Computed values

## barium selenate (BaSeO4) [I41/a, tetragonal]
r²SCAN results
phonon entropy at 50 K: 19.8 J/(mol K)
phonon entropy at 100 K: 54.0 J/(mol K)
phonon entropy at 200 K: 109.8 J/(mol K)
phonon entropy at 298 K: 151.2 J/(mol K)
phonon entropy at 600 K: 239.4 J/(mol K)
phonon entropy at 1000 K: 311.4 J/(mol K)
expt.: BaSeO4 (Pnma): standard entropy 161.1 J/(mol K) (298.15 K)

## Co3 Fe2 [I4/mmm, tetragonal]
r²SCAN results
phonon entropy at 50 K: 3.5 J/(mol K)
phonon entropy at 100 K: 25.0 J/(mol K)
phonon entropy at 200 K: 80.0 J/(mol K)
phonon entropy at 298 K: 122.5 J/(mol K)
phonon entropy at 600 K: 205.0 J/(mol K)
phonon entropy at 1000 K: 267.5 J/(mol K)

## SrY2S4 [Pnma]
r²SCAN results
phonon entropy at 50 K: 19.6 J/(mol K)
phonon entropy at 100 K: 68.6 J/(mol K)
phonon entropy at 200 K: 157.5 J/(mol K)
phonon entropy at 298 K: 219.8 J/(mol K)
phonon entropy at 600 K: 336.7 J/(mol K)
phonon entropy at 1000 K: 424.9 J/(mol K)

## BaCaAg2P2 [P-3m1]
r²SCAN results
phonon entropy at 50 K: 32.4 J/(mol K)
phonon entropy at 100 K: 90.0 J/(mol K)
phonon entropy at 200 K: 174.6 J/(mol K)
phonon entropy at 298 K: 229.8 J/(mol K)
phonon entropy at 600 K: 331.8 J/(mol K)
phonon entropy at 1000 K: 407.4 J/(mol K)

## LuCuS2 [P3m1]
r²SCAN results
phonon entropy at 50 K: 15.6 J/(mol K)
phonon entropy at 100 K: 46.0 J/(mol K)
phonon entropy at 200 K: 96.0 J/(mol K)
phonon entropy at 298 K: 131.6 J/(mol K)
phonon entropy at 600 K: 198.4 J/(mol K)
phonon entropy at 1000 K: 248.8 J/(mol K)

## double perovskite barium neodymium niobate (Ba2NdNbO6)
r²SCAN results
phonon entropy at 50 K: 32 J/(mol K)
phonon entropy at 100 K: 92 J/(mol K)
phonon entropy at 200 K: 197 J/(mol K)
phonon entropy at 298 K: 275 J/(mol K)
phonon entropy at 600 K: 434 J/(mol K)
phonon entropy at 1000 K: 557 J/(mol K)

## Gd4Zr3O12 [P-1]
r²SCAN results
phonon entropy at 50 K: 27 J/(mol K)
phonon entropy at 100 K: 99 J/(mol K)
phonon entropy at 200 K: 260 J/(mol K)
phonon entropy at 298 K: 397 J/(mol K)
phonon entropy at 600 K: 688 J/(mol K)
phonon entropy at 1000 K: 922 J/(mol K)

## Cu1 O2 Rb1 [Cmcm, orthorhombic]
r²SCAN results
phonon entropy at 50 K: 15.6 J/(mol K)
phonon entropy at 100 K: 40.4 J/(mol K)
phonon entropy at 200 K: 79.6 J/(mol K)
phonon entropy at 298 K: 108.8 J/(mol K)
phonon entropy at 600 K: 170.4 J/(mol K)
phonon entropy at 1000 K: 219.2 J/(mol K)